TlCuAu2S2 (space group Cmce) / DFT-HSE06 / calculated smallest direct gap 2.53 eV / mass density 7.02 g cm⁻³ / decomposition energy (negative if stable) 18 meV per atom
CPbY₃ (space group Pm3̄m) / PET-OMAD-S (machine-learned potential) / VRH shear modulus G 63.24 GPa / E_Hill 149.7 GPa / stiffness matrix element C11 180.1 GPa / stiffness matrix element C12 28.22 GPa / stiffness matrix element C44 55.94 GPa / Poisson's ratio (Hill) 0.184
OSSr₂ (space group P4/mmm) / DFT-PBEsol / θ_D from the mean sound velocity 374.7 K
KAlS2 (space group I-42d) / DFT-r2SCAN / mass density 2.16 g cm⁻³ / decomposition energy (negative if stable) 54 meV per atom / cohesive energy (E_coh) 4.06 eV per atom
TiW₂ (space group I4/mmm) / DFT-PBE / near-Fermi-level density of states (DOS, window half-width ≈ 0.2 eV) 0.958 states/eV per atom / mean Fermi speed 4.292 10⁵ m/s / polarization-averaged intraband plasma energy 6.139 eV / basal-plane Drude plasma energy ħω_p 6.842 eV / Drude ħω_p (c-axis component) 4.410 eV / product of resistivity and electron mean free path, averaged over directions 6.890 10⁻¹⁶ Ω m²
Li₇Rh (space group P4/mmm) / DFT-r2SCAN / formation enthalpy -0.01 eV per atom
Mg₂MnMoO₆ (space group R3) / r2SCAN+U+rVV10 / magnetic moment per atom 0.00 μ_B/atom
Cu₂Ga₃Ru (space group Cmmm) / DFT-PBE / magnetic moment per atom 0.00 μ_B/atom
Nb (space group Im-3m), at 3 GPa / PET-OMat-S (machine-learned potential) / mean atomic volume 18.0 Å³ per atom; vs observed: Nb (Im-3m) at ambient pressure: volume 17.98 Å³/atom (diffraction)
CaNaO₃Sb (space group P6₃) / DFT-PBE / mean atomic volume 16.2 Å³ per atom
Pt₈V (space group I4/mmm) / DFT-r2SCAN / mean atomic volume 15.0 Å³ per atom
FeS₄Tl₂V (space group P4₂22) / DFT-r2SCAN / magnetic moment per atom 0.00 μ_B/atom